{"formula": "La5AgS8", "sg": "I-4", "xc": "r2SCAN shifted to the HSE06 gap", "refractive index at 589 nm (across c)": 2.87, "refractive index at 589 nm (along c)": 2.84}
{"formula": "Rb2CaCeSe4", "sg": "P2/m", "xc": "r2SCAN+rVV10 shifted to the HSE06 gap", "refractive index at 589 nm (at 34° from c)": 2.32, "refractive index at 589 nm (along b)": 2.74, "refractive index at 589 nm (at 16° from a)": 2.75}
{"formula": "C4H22Cl3NdO10", "sg": "P-1", "xc": "r2SCAN+rVV10 shifted to the HSE06 gap", "refractive index at 589 nm (at 41° from b)": 1.60, "refractive index at 589 nm (at 36° from a)": 1.61, "refractive index at 589 nm (at 19° from c)": 1.62}
{"formula": "Cs3PmNb2O8", "sg": "P-3m1", "xc": "r2SCAN shifted to the HSE06 gap", "refractive index at 589 nm (across c)": 1.82, "refractive index at 589 nm (along c)": 1.85}
{"formula": "SiH2Cl6", "sg": "C2/c", "xc": "r2SCAN+rVV10 shifted to the HSE06 gap", "refractive index at 589 nm (perpendicular to the bc plane)": 1.62, "refractive index at 589 nm (along b)": 1.66, "refractive index at 589 nm (along c)": 1.67}
{"formula": "BiTeI", "sg": "P6_3mc", "xc": "r2SCAN shifted to the HSE06 gap + spin-orbit coupling", "refractive index at 589 nm (across c)": 4.04, "refractive index at 589 nm (along c)": 4.25}
{"formula": "Na3LuCl6", "sg": "R-3", "xc": "r2SCAN+rVV10 shifted to the HSE06 gap", "refractive index at 589 nm (across c)": 1.67, "refractive index at 589 nm (along c)": 1.68}
{"formula": "Li2ZnS2", "sg": "P3m1", "xc": "r2SCAN shifted to the HSE06 gap", "refractive index at 589 nm (across c)": 2.25, "refractive index at 589 nm (along c)": 2.26}
{"formula": "TlSeO2F", "sg": "P2_1/m", "xc": "r2SCAN+rVV10 shifted to the HSE06 gap", "refractive index at 589 nm (at 9° from c)": 1.88, "refractive index at 589 nm (nearly perpendicular to the bc plane)": 1.96, "refractive index at 589 nm (along b)": 2.04}
{"formula": "Sr2Pd3Au3Ga2", "sg": "C2/m", "xc": "r2SCAN meta-GGA", "remark": "doubtful: two programs disagree under PBEsol", "refractive index at 589 nm": 1.925, "refractive index at 193 nm": 1.200}
{"formula": "Pr2NiZrO6", "sg": "P2_1/c", "xc": "r2SCAN+U shifted to the HSE06 gap", "refractive index at 589 nm (at 24° from c)": 2.10, "refractive index at 589 nm (along b)": 2.14, "refractive index at 589 nm (at 11° from a)": 2.14}
{"formula": "NiHfSnS3", "sg": "Cmcm", "xc": "r2SCAN+rVV10 shifted to the HSE06 gap", "refractive index at 589 nm (along a)": 4.60, "refractive index at 589 nm (along b)": 4.22, "refractive index at 589 nm (along c)": 5.16}
{"formula": "CuAuSe3S", "sg": "P21/m", "xc": "r2SCAN shifted to the HSE06 gap", "refractive index at 589 nm (at 35° from a)": 3.43, "refractive index at 589 nm (along b)": 4.55, "refractive index at 589 nm (at 30° from c)": 5.52}
{"formula": "Tl2PbHgCl6", "sg": "R3", "xc": "r2SCAN+rVV10 shifted to the HSE06 gap", "refractive index at 589 nm (across c)": 2.18, "refractive index at 589 nm (along c)": 2.12}
{"formula": "Rb2BiInTe4", "sg": "I-42m", "xc": "r2SCAN shifted to the HSE06 gap + spin-orbit coupling", "refractive index at 589 nm (across c)": 3.00, "refractive index at 589 nm (along c)": 4.27}
{"formula": "LiAgPdF5", "sg": "C2/c", "xc": "r2SCAN shifted to the HSE06 gap", "refractive index at 589 nm (along b)": 1.75, "refractive index at 589 nm (at 25° from a)": 1.85, "refractive index at 589 nm (at 49° from c)": 2.38}
{"formula": "Ga2Se3", "sg": "P6122", "xc": "r2SCAN+rVV10 shifted to the HSE06 gap", "refractive index at 589 nm (across c)": 2.91, "refractive index at 589 nm (along c)": 2.72, "experimental value": "Ga2Se3 (F-43m): refractive index 2.7 (Wemple-DiDomenico fit to the index from reflectance below the gap)"}
{"formula": "Na5B2P3O13", "sg": "P21", "xc": "r2SCAN shifted to the HSE06 gap", "refractive index at 589 nm (at 3° from a)": 1.53, "refractive index at 589 nm (along b)": 1.54, "refractive index at 589 nm (nearly perpendicular to the ab plane)": 1.54}
{"formula": "Na2PbPuSe4", "sg": "P2/m", "xc": "r2SCAN+rVV10 shifted to the HSE06 gap", "refractive index at 589 nm (at 5° from c)": 2.61, "refractive index at 589 nm (nearly perpendicular to the bc plane)": 2.73, "refractive index at 589 nm (along b)": 2.83}
{"formula": "Li4RuTcO6", "sg": "C2", "xc": "r2SCAN shifted to the HSE06 gap", "refractive index at 589 nm (nearly perpendicular to the ab plane)": 2.38, "refractive index at 589 nm (at 8° from a)": 2.63, "refractive index at 589 nm (at 5° from b)": 3.31}
{"formula": "Li2SrCaBi2", "sg": "P-3m1", "xc": "r2SCAN+rVV10 shifted to the HSE06 gap", "refractive index at 589 nm (across c)": 4.28, "refractive index at 589 nm (along c)": 4.14}
{"formula": "BaO2", "sg": "Cmce", "xc": "r2SCAN shifted to the HSE06 gap", "refractive index at 589 nm (along a)": 1.79, "refractive index at 589 nm (along b)": 1.92, "refractive index at 589 nm (along c)": 1.79, "experimental value": "BaO2 (I4/mmm): refractive index 1.85 (at 589 nm, greatest principal value)"}
{"formula": "TlAgThCl6", "sg": "P-31c", "xc": "r2SCAN+rVV10 shifted to the HSE06 gap", "refractive index at 589 nm (across c)": 1.83, "refractive index at 589 nm (along c)": 1.82}
{"formula": "Li2CrSnF6", "sg": "P1", "xc": "r2SCAN+U shifted to the HSE06 gap", "refractive index at 589 nm (at 29° from b)": 1.61, "refractive index at 589 nm (at 40° from c)": 1.64, "refractive index at 589 nm (at 40° from a)": 1.65}
{"formula": "Rb6Si10O23", "sg": "P-62m", "xc": "r2SCAN shifted to the HSE06 gap", "refractive index at 589 nm (across c)": 1.53, "refractive index at 589 nm (along c)": 1.52}
{"formula": "RbCaFe2Br8", "sg": "P-1", "xc": "r2SCAN+U+rVV10 shifted to the HSE06 gap", "refractive index at 589 nm (at 9° from a)": 1.95, "refractive index at 589 nm (nearly perpendicular to the ab plane)": 1.97, "refractive index at 589 nm (at 10° from b)": 2.02}
{"formula": "Tl2TaCl6", "sg": "C2/m", "xc": "r2SCAN+rVV10 shifted to the HSE06 gap", "refractive index at 589 nm (at 11° from c)": 1.93, "refractive index at 589 nm (at 25° from a)": 2.12, "refractive index at 589 nm (at 23° from b)": 2.18}
{"formula": "CaMgSnCl6", "sg": "P-31c", "xc": "r2SCAN+rVV10 shifted to the HSE06 gap", "refractive index at 589 nm (across c)": 1.94, "refractive index at 589 nm (along c)": 1.92}
{"formula": "KGaThBr6", "sg": "P-31c", "xc": "r2SCAN+rVV10 shifted to the HSE06 gap", "refractive index at 589 nm (across c)": 1.91, "refractive index at 589 nm (along c)": 1.84}
{"formula": "MgMn2Fe2(PO4)4", "sg": "Pm", "xc": "r2SCAN+U shifted to the HSE06 gap", "refractive index at 589 nm (along a)": 1.83, "refractive index at 589 nm (along b)": 1.98, "refractive index at 589 nm (along c)": 1.99}
{"formula": "AlCr2VS6", "sg": "R3", "xc": "r2SCAN shifted to the HSE06 gap", "refractive index at 589 nm (across c)": 3.24, "refractive index at 589 nm (along c)": 3.60}
{"formula": "Na3Bi2NpS6", "sg": "C2/m", "xc": "r2SCAN shifted to the HSE06 gap", "refractive index at 589 nm (perpendicular to the ab plane)": 2.60, "refractive index at 589 nm (at 20° from a)": 2.81, "refractive index at 589 nm (at 20° from b)": 2.81}